Computed values

formula & symmetry & case & experiment & functional & remark & result \\
\hline
yttrium palladium arsenide (YPd2As2) & #164 & on the lattice of YCu2As2 & - & GGA-PBEsol & - & ρ × λ parallel to the c axis 11.14 10⁻¹⁶ Ω m² \\
Ba3Cu9Zn2 intermetallic & #71 & - & - & r²SCAN & - & maximum ρλ over the transport axes 41.8 ×10⁻¹⁶ Ω m² \\
scandium titanium nitride (ScTi2N2) & #71 & - & - & rSCAN & - & near-Fermi-level density of states (DOS, window half-width ≈ 0.2 eV) 0.510 states/eV per atom \\
nickel iridium silicide (NiIrSi) & #216 & - & - & r²SCAN & - & B0 233 GPa \\
Ca2IrGa3 intermetallic & #166 & - & - & r²SCAN & - & maximum ρλ over the transport axes 14.1 ×10⁻¹⁶ Ω m² \\
potassium manganese tin chloride (KMnSnCl5) & #15 & - & - & r2SCAN + spin-orbit coupling & - & anisotropy constant K 0.011 MJ/m³; E_MAE 0.016 meV per magnetic atom \\
barium yttrium oxide (Ba3Y2O6) & #139 & - & - & HSE & - & calculated minimum direct band gap 3.99 eV; calculated band-gap energy (incl. SOC) 3.99 eV \\
calcium bismuth vanadium oxide (Ca2BiVO6) & #36 & - & - & r²SCAN & signs depend on the cell's orientation & piezoelectric modulus d15 0.6 pC/N; piezoelectric modulus d24 -2.9 pC/N; piezoelectric modulus d31 0.2 pC/N; piezoelectric modulus d32 6.7 pC/N; piezoelectric modulus d33 -1.8 pC/N \\
L12 Ni3Co & #221 & - & Ni3Co (alloy, Fm-3m): ordered moment 1.9 μB (for Co, neutron diffuse scattering) & HISS & - & near-Fermi-level density of states (DOS, window half-width ≈ 0.2 eV) 0.387 states/eV per atom; spin polarization P close to the Fermi level -44.62 %; maximum local spin moment 2.234 μ_B \\
In6AlP5As2 & R3m & - & - & r²SCAN & - & softest optical mode frequency at q = 0 (negative if unstable) 30.27 1/cm; lattice thermal conductivity (κxx + κyy + κzz)/3 at room temperature 27.71 W/(m·K); κph(300 K) perpendicular to the c axis 31.12 W/(m·K); c-axis phonon thermal conductivity κph at room temperature 20.90 W/(m·K); average lattice thermal conductivity of the isotopically pure crystal at room temperature 27.81 W/(m·K) \\
Ta2TiWCo8 intermetallic & #115 & at 6 GPa & - & r²SCAN & - & unit cell dimension a 4.708 Å; lattice parameter c 6.649 Å; mass density 12.00 g/cm³; avg. NN distance rNN 2.472 Å; smallest first-neighbour distance of cobalt 2.341 Å; longest Co bond length in the first coordination shell 2.367 Å \\
YbIn(100)/GeAsSe(001) interface & - & - & - & r2SCAN+rVV10 & - & minimum interfacial distance 2.65 Å; interfacial dipole shift -2.02 eV \\